hexagonal AlCuIrMg₃Y₃ (space group P6̄, hexagonal) was studied in DFT-r2SCAN, where its Fermi-level density of states g(E_F) in the presence of SOC equals 0.74 per eV per atom and its atomisation energy per atom including spin-orbit effects equals 3.90 eV/atom. Within DFT-r2SCAN, Sn2ClF3 (space group P213) is found to have an electron effective mass m_n* (density of states) of 2.6 m0, a N_C (300 K) of 1.1e+20 cm^-3, an energy separation to the next conduction band of 0.00 eV, a hole mass of 1.3 m0, a hole density-of-states effective mass of 7.4 m0 and a VB effective density of states at 300 K of 5.1e+20 cm^-3. Within r2SCAN+SOC, conduction electrons in rhombohedral As₈Te₉ (space group R3̄m, rhombohedral) (remark: The undoped crystal's own electrons and holes change the coefficient by 10 μV/K or more up to 10¹⁹ per cm³ at 300 K, up to 10²⁰ at 600 K and up to 10²⁰ at 900 K, and the second set's often at heavier doping and lower temperature too. Those values hang on the overlap, and on giving electrons and holes the same relaxation time. r2SCAN can close a real gap. HSE06 gives these bands no gap) is found to have a thermopower at 600 K for a doping level of 1e+19 cm⁻³ of -29 μV K⁻¹ and a thermopower at 600 K for a doping level of 1e+20 cm⁻³ of -97 μV K⁻¹. Within r2SCAN+U, monoclinic Na₆NiO₄ (space group Cc, monoclinic) is found to have a ⟨V_Bader⟩(Na) of 8.8 Å³, a ⟨V_Bader⟩(Ni) of 10.9 Å³ and a ⟨V_Bader⟩(O) of 19.7 Å³. trigonal AlInN₃Sc (space group P3m1, trigonal) (under 4 GPa pressure) was studied in DFT-PBEsol, where its mean atomic volume equals 11 A^3/atom. Within DFT-PBEsol, tetragonal LaNaO₆Ti₂ (space group P4/mmm, tetragonal) ((100) biaxial strain, ε_∥ = +2%, ε_⊥ = 0) is found to have a calculated energy gap of 1.8 eV. Within DFT-r2SCAN, a (112) slab of tetragonal AlCo₄Fe₂Ge (space group P4/mmm, tetragonal) is found to have a work function φ of 4.7 eV. monoclinic Ba₂BiPd₆Zn (space group C2/m, monoclinic) was studied in DFT-r2SCAN, where its bare Drude plasma energy equals 2.35 eV, its lowest of the three principal unscreened plasma energies equals 1.73 eV, its solar energy absorption of an opaque layer equals 47 %, its daylight transmission at 10 nm thickness equals 25 %, its energy width ΔE of the hyperbolic window equals 0.00 eV and its ⟨ε_2^inter⟩ (800–2500 nm) equals 27. Within GAM, hexagonal C₂InSnTa₄ (space group P6̄m2, hexagonal) is found to have a mean atomic volume of 15 A^3/atom. Zn3(PO4)2 (space group R-3m) was studied in DFT-PBEsol, where its volumetric mass density equals 4.97 g/cm³ and its energy above the convex hull of competing phases equals 110 meV atom⁻¹. Experimentally, Zn3(PO4)2 (monoclinic) has a density of 4 g/cm³ (288 K). Within DFT-r2SCAN, MgAgBi (space group P63mc) is found to have a formation energy per atom of -0.1 eV/atom. rhombohedral Mg₄SSe₂Te (space group R3m, rhombohedral) was studied in PET-OMat-S (machine-learned potential), where its minimum optical phonon frequency ω_min at the Γ point (imaginary modes negative) equals 32.02 cm-1. tetragonal BeO₂Zn (space group I4̄2d, tetragonal) was studied in DFT-r2SCAN (remark: without LO-TO splitting), where its maximum zone-center phonon frequency (no LO-TO splitting) equals 722 cm-1. Within r2SCAN+rVV10, trigonal Ge₂Sb₂Te₅ is found to have a formation energy per atom of -0.1 eV/atom. In the lab, Ge2Sb2Te5 (P-3m1) shows a formation enthalpy of -96.16 kJ/mol, or -0.1107 eV/atom (layered tetradymite-like, 298 K, silver-saturated, extrapolated from 455-505 K, EMF of galvanic cells). Within DFT-PBEsol, clinosafflorite (As₂Co) is found to have a minimum optical phonon frequency ω_min at the Γ point (imaginary modes negative) of 101.5 cm-1, an average κ_L at 300 K of 27.85 W m-1 K-1 and an average lattice thermal conductivity of the isotopically pure crystal at 300 K of 27.85 W m-1 K-1. Measurements on it find a thermal conductivity of 11.7 W/(m K) (polycrystal, 300 K, total thermal conductivity). Zn2GeSiN4 (space group P21) was studied in DFT-r2SCAN, where its closest Si–N contact distance equals 1.75 angstrom, its closest Ge–N contact distance equals 1.84 angstrom and its closest Zn–N contact distance equals 2.01 angstrom. Within DFT-r2SCAN, monoclinic Mo₇V₃ (space group C2/m, monoclinic) is found to have a ⟨q_Bader⟩(V) of 0.71 e and a ⟨q_Bader⟩(Mo) of -0.31 e. cubic MgSr₂Zn (space group Fm3̄m, cubic) was studied in DFT-PBEsol, where its formation energy per atom equals -0.1 eV/atom. rhombohedral Ag₂Pt₃ (space group R3̄m, rhombohedral) was studied in DFT-r2SCAN, where its Fermi-level density of states g(E_F) in the presence of SOC equals 0.65 per eV per atom. cubic CoGeIrMn (space group F4̄3m, cubic) was studied in DFT-PBEsol, where its spin-resolved plasma frequency (majority channel) equals 4.5 eV, its majority-spin density of states at the Fermi level equals 0.26 per eV per atom, its majority-spin electron–phonon coupling constant λ equals 0.33 and its majority-spin transport electron-phonon coupling constant equals 0.33. Within DFT-r2SCAN, the Cd_Na defect in tetragonal Ba₂H₆LiNa (space group P4/mmm, tetragonal) (1/4 substitution) is found to have a ΔE_sub of 1.7 eV. Within r2SCAN+rVV10, KPbSnBr6 (space group P-31c) is found to have a fully spin-polarised energy range at the top of the valence band of 1.21 eV and an opposite-spin conduction band edge above the CBM of 2.34 eV. Within DFT-r2SCAN, orthorhombic Ga₅La₂Ru₃ (space group Ibam, orthorhombic) is found to have a La 5d electron count per atom (filled states) of 2.1, an occupied La 5d band center relative to the Fermi level of -2.37 eV, a La 4f electron count per atom (filled states) of 0.2, an occupied La 4f band center relative to the Fermi level of -1.45 eV, a Ru 4d electron count per atom (filled states) of 7.4 and an occupied Ru 4d band center relative to the Fermi level of -1.84 eV. P2/c YTaO4(001) on Pnma NaMgF3(010) was studied in r2SCAN+rVV10 with HSE06 band edges, where its valence band lineup (YTaO₄ measured from NaMgF₃) equals 1.11 eV and its conduction band lineup (YTaO₄ measured from NaMgF₃) equals -2.87 eV. Within DFT-r2SCAN, LiSn (space group P2/m) is found to have a resistivity–mean free path product along the worst axis of 25.1 ×10⁻¹⁶ Ω m². Within r2SCAN+rVV10, monoclinic CsMnTe₂ (space group C2/m, monoclinic) is found to have an electron effective mass along the b axis of 0.44 m0, an electron mass 23° off the [101̄] direction of 5.3 m0 and an electron mass 30° off the [101] direction of 13 m0. Within DFT-r2SCAN, monoclinic CSc₃Se₂ (space group C2/m, monoclinic) is found to have a resistivity–mean free path product along the worst axis of 37.5 ×10⁻¹⁶ Ω m². Within DFT-r2SCAN, tetragonal B₂Ce₃N₃Ni₂ (space group I4/mmm, tetragonal) (+0.5% (001) biaxial strain) is found to have a mean atomic volume of 13 A^3/atom. In the lab, unstrained B2Ce3N3Ni2 (I4/mmm) shows a volume of 13.01 Å³/atom (diffraction). Within r2SCAN+rVV10, tetragonal Bi₂GaSr (space group P4/mmm, tetragonal) is found to have an elastic stiffness constant C11 of 63.5 GPa, an elastic stiffness constant C12 of 38.2 GPa, an elastic stiffness constant C13 of 29.3 GPa, an elastic stiffness constant C33 of 67.7 GPa, an elastic stiffness constant C44 of 23.3 GPa and an elastic stiffness constant C66 of 23.8 GPa. Within r2SCAN+rVV10, amorphous As45S34Se21 (remark: a learned potential made the glass) is found to have a harmonic phonon specific heat at 500 K of 0.396 J/(g K) and a harmonic phonon specific heat at 600 K of 0.399 J/(g K). CmHCl2 (space group R3m) (at 300 K) was studied in r2SCAN+rVV10, where its 50% quantile of the κ_L-weighted phonon frequency distribution equals 53 cm-1 and its 90% quantile of the κ_L-weighted phonon frequency distribution equals 107 cm-1. Rb2PuBr4F2 (space group P-1) was studied in r2SCAN+U, where its mean atomic volume equals 32 A^3/atom.